sodium strontium chromium fluoride (NaSrCrF₆) (P2₁/c) by r2SCAN+U and HSE06 => static dielectric constant 8
CrVO4-type indium phosphate (Cmcm) by DFT-r2SCAN => static dielectric constant 9
strontium vanadium palladium oxide (SrV₂PdO₈) (P3̄) by DFT-r2SCAN => static dielectric constant 17
HfTi2Pt4As4 (I-42m) by DFT-PBEsol (remark: doubtful) => static dielectric constant 24
YInSe3 (R3c) by DFT-r2SCAN => static dielectric constant 21
Zn2STe (I-42d) by DFT-PBEsol => static dielectric constant 11
Cs₃TaSe₂Po₂ (Fmm2) by DFT-PBEsol => static dielectric constant 8
potassium tetrabromopalladate(II) (K₂PdBr₄) (P4/mmm) by r2SCAN and r2SCAN+rVV10 => static dielectric constant 5
wurtzite BeO (P63mc), +2% biaxial strain in the (10-10) plane by DFT (LDA) => static dielectric constant 7; vs observed: unstrained BeO (P63mc): static permittivity = 6.8 (ceramic)
AgGaSe₂O₈ (C2/m) by DFT-r2SCAN => static dielectric constant 9
Na3AsS3 (P213) by DFT-r2SCAN => static dielectric constant 10
strontium pyroniobate (Sr₂Nb₂O₇) (C2/m) by DFT-r2SCAN => static dielectric constant 13; vs observed: Sr2Nb2O7 (Cmc21): static permittivity = 48 (at 10 kHz)
CsNO3 (R3m) by DFT-PBEsol => static dielectric constant 5; vs observed: CsNO3 (phase not stated): static permittivity = 8.3 (single crystal, along c, 298 K, at 500 kHz)
potassium lead chloride (K₃Pb₂Cl₈) (P1̄) by r2SCAN+rVV10 and HSE06 => static dielectric constant 8
strontium pyrotantalate (Sr₂Ta₂O₇) (C2/m) by DFT-PBEsol => static dielectric constant 10
potassium nitrate phase II by BLYP => static dielectric constant 5; vs observed: static permittivity = 4.37 (powder, 293 K, radio-frequency dielectric measurement)
IrSF (P3m1) by r2SCAN and r2SCAN+rVV10 => static dielectric constant 14
CsSrCO₃F (P6̄m2) by DFT-r2SCAN => static dielectric constant 7
Zr2(AsO4)2(SO4) (Cc) by DFT-r2SCAN => static dielectric constant 9
Cu2GaAlSe2S2 (C2) by DFT-r2SCAN => static dielectric constant 10
beryllium diphosphide (BeP₂) (P2₁/c) by DFT-r2SCAN => static dielectric constant 9
SrCaAl₂Si₂O₈F₂ (C2), -2.25% biaxial strain in the (010) plane by DFT-r2SCAN => static dielectric constant 9
SrNiSeO₆ (P312) by DFT-r2SCAN => static dielectric constant 10
Ca₂CdSeO₆ (R3), on the lattice of Ca2CdTeO6 by r2SCAN+D3(BJ)-ATM => static dielectric constant 17